Compound  Symmetry  Case  Theory  Remark  Result  measured
P-62m Pd2Si (11-21)/I4/mmm Li2CN2 (101) interface  -  -  r²SCAN+rVV10  -  shortest interatomic distance across the interface 1.95 Å; interface dipole Δ 2.60 eV  -
Mn2PtI8  C2/m, #12  -  r²SCAN+U+rVV10  -  average volume per atom 37.6 Å³ per atom  -
rubidium auride  F-43m, #216  -  HSE06+D3  -  average volume per atom 56.1 Å³ per atom  RbAu (Pm-3m): volume = 34.64 Å³/atom (diffraction)
AgAuO2  P21/c, #14  vacant gold site (Va_Au), assuming phase equilibrium with the bulk decomposition products  r²SCAN with HSE06 band edges  further charges may be stable  defect formation energy ΔHD,q (q = +1, EF = EV) 3.17 eV; defect formation energy ΔHD,q (q = 0, EF = EV) 3.56 eV; defect formation energy ΔHD,q (q = -1, EF = EV) 3.70 eV  -
HgGaCl4  P-1, #2  uniaxial ε_[100] = +2.4%, ε⊥ = 0  rev-vdW-DF2  -  strain energy per atom 0.375 meV/atom; uniaxial stress (tension positive) 0.461 GPa  -
ferrous oxide  C2/c, #15  -  r²SCAN+U  -  F_vib(50 K) 53 meV/atom; F_vib(100 K) 52 meV/atom; F_vib(200 K) 42 meV/atom; F_vib(298 K) 24 meV/atom; F_vib(600 K) -72 meV/atom; F_vib(1000 K) -256 meV/atom  -
Fe3Al8  C2/c, #15  -  r²SCAN+rVV10  -  total magnetic moment per atom 0.00 μ_B/atom  -
C7H7N5O3  P-1, #2  -  r²SCAN+rVV10  -  m*_DOS (electrons) 4.0 m₀; Nc at 300 K 2e+20 per cm³; CB1–CB2 separation 0.56 eV; effective mass of holes 7.6 m₀; effective hole mass for density of states calculations 7.2 m₀; effective density of states in the valence band at 300 K 4.9e+20 per cm³  -
lead bromide iodide  Pnma, #62  bismuth atom occupying a lead lattice site (Bi_Pb)  r²SCAN+rVV10 with HSE06 band edges  further charges may be stable  spectral width of the emission at T = 300 K (h⁺ capture, initial q = -1) 0.52 eV  -
CaGa2As2O7  R32  -  DFT-r2SCAN  signs depend on the cell's orientation  piezoelectric tensor component e11 0.01 C/m²; piezoelectric tensor component e14 0.05 C/m²  -
CoHC5O4  C2/m, #12  -  DFT-r2SCAN  -  energy separation between the spin-up and spin-down valence band maxima 0.86 eV; spin splitting between the conduction band edges 0.25 eV  -
Ga6P2NSb3  P3m1  -  DFT-HSE06  -  computed band-gap energy 0.00 eV  -
CdHg2ZnS4  Cm, #8  -  Stillinger-Weber (force field)  -  modulus of rigidity (Hill average) 26.56 GPa; Young's modulus (Voigt–Reuss–Hill average) 70.43 GPa; Γ-point frequency of the computational cell's topmost phonon branch 423.0 cm-1; Poisson's ratio νH in the Hill approximation 0.326; longitudinal wave velocity of the polycrystalline aggregate 4.067 km s⁻¹; transverse wave speed cT in a polycrystalline solid 2.067 km s⁻¹  -
cubic Laves phase GdAl2  -  -  rVV10  -  average volume per atom 20.6 Å³ per atom  -
Sc2NiPtGa4  Amm2, #38  -  DFT-r2SCAN  -  optical dielectric constant (real part, 633 nm) 0.23; imaginary permittivity ε″ at 633 nm 21  -
LaPd2Ag  R-3m, #166  -  DFT-r2SCAN  -  absorption cross section per unit volume of a small sphere in water from 400 to 700 nm 19 μm²/μm³; absorption cross section per unit volume of a small sphere in water from 700 to 1350 nm 7.8 μm²/μm³  -
I-42d MgGeAs2 (100) grown on Fd-3m Ge (100), lattice match 2  -  -  r²SCAN+rVV10 with dielectric-dependent hybrid r²SCAN band edges  this method missed its lab check  valence-band offset (MgGeAs2 minus Ge) -0.50 eV; conduction-band offset (MgGeAs2 minus Ge) 0.57 eV  -
BaZnGe  P63/mmc, #194  +0.8% (0001) biaxial strain  DFT-r2SCAN  without LO-TO splitting  highest optical phonon frequency at Γ 184 cm-1  -
LaTc2Al2B  P4/mmm, #123  -  DFT-r2SCAN  -  total magnetic moment per atom 0.04 μ_B/atom  -
niobium(IV) pyrophosphate  P21, #4  -  r²SCAN shifted to the HSE06 gap  -  computed energy difference ΔE (absorption onset minus band gap) 0.07 eV; direct absorption edge (α = 10 μm⁻¹) 2.31 eV; α_dir(589 nm) 4.5 per μm; limiting efficiency of a 0.5-micrometre-thick solar cell based on the direct absorption spectrum 16.5 %  -
Lu6SeO12  R-3, #148  -  DFT-r2SCAN  -  E_form -3.22 eV per atom  -
GaSe2  P-1, #2  -  r²SCAN+rVV10  has imaginary modes; without LO-TO splitting  highest optical phonon frequency at Γ 312 cm-1  -
Na3Sc2PaTe6  C2/m, #12  -  r²SCAN+rVV10  -  Sc 3d projected DOS at the Fermi level (states/eV per Sc atom) 1.51; Pa 6d projected DOS at the Fermi level (states/eV per Pa atom) 0.68; Pa 5f projected DOS at the Fermi level (states/eV per Pa atom) 2.22; Te 5s projected DOS at the Fermi level (states/eV per Te atom) 0.005; Te 5p projected DOS at the Fermi level (states/eV per Te atom) 0.052  -
La3Co2Zn9  Immm  -  DFT-r2SCAN  -  density of states at the Fermi energy 0.64 per eV per atom  -